r²SCAN predicts that intermetallic CaIn₄ (Imma, orthorhombic) has a mean net atomic charge of Ca from Bader analysis of 1.32 e and a mean net atomic charge of In from Bader analysis of -0.33 e.
r²SCAN gives the ordered MnGe₀.₂₅Si₀.₇₅(011) surface (P2₁, monoclinic) a surface energy per unit area of 1.58 J m⁻².
r²SCAN shifted to the HSE06 gap gives Y2GeRuO8 (C2) a RI (long-wavelength limit) of 2.29, an electronic dielectric constant of 5.27, an optical constant n at 589 nm of 2.63, a long-wavelength Δn of 0.178, a birefringence at 589 nm of 0.477 and a direct absorption onset at α = 1 μm⁻¹ of 1.99 eV.
r²SCAN predicts that the (112̄0) face of CsGaBiH (cesium gallium bismuth hydride) (P3m1, trigonal) (film thickness 11.3 Å) has a surface energy per unit area of 0.31 J m⁻².
r²SCAN predicts that intermetallic Ca₅Hg₃ (I4/mcm, tetragonal) has a T_lum (film thickness 10 nm) of 44 %, a spectral extent of optical hyperbolicity of 0.00 eV and a mean imaginary part of the interband dielectric function from 800 to 2500 nm of 36.
r²SCAN+rVV10 gives Pnma Ru4Si3(001) on R-3m NaScO2(10-14) a shortest distance across the interface of 1.72 Å and an interface dipole of 2.26 eV.
r²SCAN+rVV10 gives LiTl₃Br₄ (lithium thallium bromide) (Pmn2₁, orthorhombic) a computed minimum direct band gap with spin-orbit coupling of 2.70 eV.
HSE06 predicts that a random alloy of In0.9Sc0.1TaO4 (P2/c) has a bandgap calculated with spin–orbit coupling (SOC) of 5.33 eV, a computed smallest direct gap of 5.64 eV and a computed band-gap bowing of 0.66 eV.
r²SCAN+rVV10 gives a Cr atom occupying a Re lattice site (next to 3 Re, 1 S, 3 Se and 2 Te) in ordered ReS₀.₅SeTe₀.₅ (P1̄, triclinic) (1 in every 12 substituted) a M_tot per cell of 1 μB and a maximum site-projected spin moment of 2.012 μB.
PBEsol gives full-Heusler Co₂MnSi a formation enthalpy of -0.49 eV per atom. In experiments on it, the formation enthalpy is -169.6 kJ/mol, or -0.4394 eV/atom (powder, 298 K, high-temperature direct synthesis calorimetry).
r²SCAN predicts that Mg₆Ga₅N (magnesium gallium nitride) (R3̄c, rhombohedral) has a G of 22.7 GPa, a tensile modulus of 60.5 GPa, a Poisson's ratio of 0.33, a ρ of 3.93 g/cm³, a K of 60.4 GPa and an A^U of 1.6.
r²SCAN predicts that Ba₂CaAl₂Ge₂ (barium calcium aluminum germanide) (Immm, orthorhombic) has a volume of 29.6 Å3/atom.
PBEsol gives ordered Mg₀.₄Cd₀.₄Zn₀.₂S (P1, triclinic) (ordering with P1 symmetry, 60% of pairs unlike) a hole effective mass (harmonic mean over directions) of 0.490 mₑ and an energy relative to the Cm ordering of -2.032 meV per atom.
r²SCAN+rVV10 gives Fr₃Cu₂Cl₆ (francium copper chloride) (I4/mmm, tetragonal) a Cu-3d N(EF) per eV per Cu atom of 0.45 and a Cl-3p N(EF) per eV per Cl atom of 0.074.
r²SCAN+U predicts that Ca8Mn5Ti3O24 (P4/mmm) has a net spin moment of 0.07 μ_B/atom.
r²SCAN gives Pr₃HfSb₅ (praseodymium hafnium antimonide) (P6₃/mcm, hexagonal) a formation enthalpy of -1.09 eV per atom.
HISS predicts that a neutral In vacancy in Sc2InAlN4 (P4/mmm) (32-atom cell) (remark: doubtful: the moment doesn't fit the electron count, so bands are partly filled on this k-mesh) has a computed maximum bandgap in the neighbourhood of the Fermi energy of 1.392 eV, a computed highest occupied to lowest unoccupied eigenvalue gap of 0.000 eV, a M_tot per cell of 0.750 μB and a maximum site-projected spin moment of 0.174 μB.
HSE06 predicts that BaBiSb (P3m1) has a computed band gap Eg of 0.00 eV.
r²SCAN + SOC predicts that HfZrFe2 (P4/mmm) has a Fe orbital moment for magnetization along the c axis of 0.017 μB.
r²SCAN gives intermetallic VCr₂Ru₅ (Fmm2, orthorhombic) (remark: metallic, and in good metals electrons carry most of the heat) a bulk/shear modulus ratio of 2.21, a compressional wave velocity of 6.27 km s⁻¹, a shear wave velocity of 3.33 km s⁻¹, an average sound velocity of 3.72 km s⁻¹, a θD of 467 K and a glass limit of κ_lat of 1.3 W m-1 K-1.
r²SCAN predicts that a random alloy of Zn0.875Ru0.125O (P63mc) has a volume of 11.8 Å3/atom.
r²SCAN predicts that MoZr₂N (molybdenum zirconium nitride) (Immm, orthorhombic) has a computed band gap Eg of 0.00 eV.
r²SCAN gives Sn₃B₃O₇F (Pna2₁, orthorhombic) an energy above the hull (EAH) of 0.0 meV per atom, an energy of cohesion of 5.66 eV per atom, a ρ of 3.91 g/cm³ and a DFT+SOC formation energy of -2.143 eV per atom.
HSE06 predicts that CrF₄ (chromium fluoride) (P2₁/c, monoclinic) has a computed band gap Eg of 2.70 eV.
r²SCAN+U gives Rb2Co2PaO6 (Cm) a molecular-field ordering temperature of 52 K and a Weiss temperature θW of -98 K.
r²SCAN gives TiCuGe (I4/mmm) a bulk modulus of 146 GPa.
r²SCAN gives the LaAsO₄(001) surface (I4₁/a, tetragonal) (terminated by 2 O, with LaAs beneath) an offset of occupied surface levels above the VB edge of 0.25 eV and an isotropic part of the surface stress tensor (positive for tension) of 1.7 N/m.
r²SCAN gives LaRh₂Zn₂B (lanthanum rhodium zinc boride) (P4/mmm, tetragonal) a Drude plasma energy ħΩ_p of 3.16 eV, a vF,rms of 5.25 ×10⁵ m/s, a ρ0λ product of 26.7 ×10⁻¹⁶ Ω m², a minimum plasma frequency of 2.87 eV, a maximum plasma energy ħω_p of 3.66 eV and a ρ0λ along the best axis of 21.3 ×10⁻¹⁶ Ω m².
PET-MAD-S 1.6 (machine-learned potential) predicts that AuCuBr₆ (gold copper bromide) (R3̄, rhombohedral) has a softest optical mode frequency at q = 0 (negative if unstable) of 38.50 1/cm.
r²SCAN gives Hf2NbGe6 (C222) an electric field gradient Vzz at Hf of 4.06 ×10²¹ V/m², a (Vxx − Vyy)/Vzz at the Hf site of 0.80, a Hf quadrupolar coupling magnitude of 331 MHz, a highest zero-field quadrupole resonance frequency of the Hf nuclei of 66.0 MHz, an electric field gradient Vzz at Nb of -2.75 ×10²¹ V/m² and a (Vxx − Vyy)/Vzz at the Nb site of 0.07.
HSE06 predicts that CuAuAl₂S₄ (copper gold aluminum sulfide) (I4̄, tetragonal) has a computed band gap Eg of 2.52 eV.
r²SCAN gives CeRu₃B₂ (cerium ruthenium boride) (P6/mmm, hexagonal) a volume of 13.1 Å3/atom. Experimentally, it has a volume of 13.19 Å³/atom (diffraction).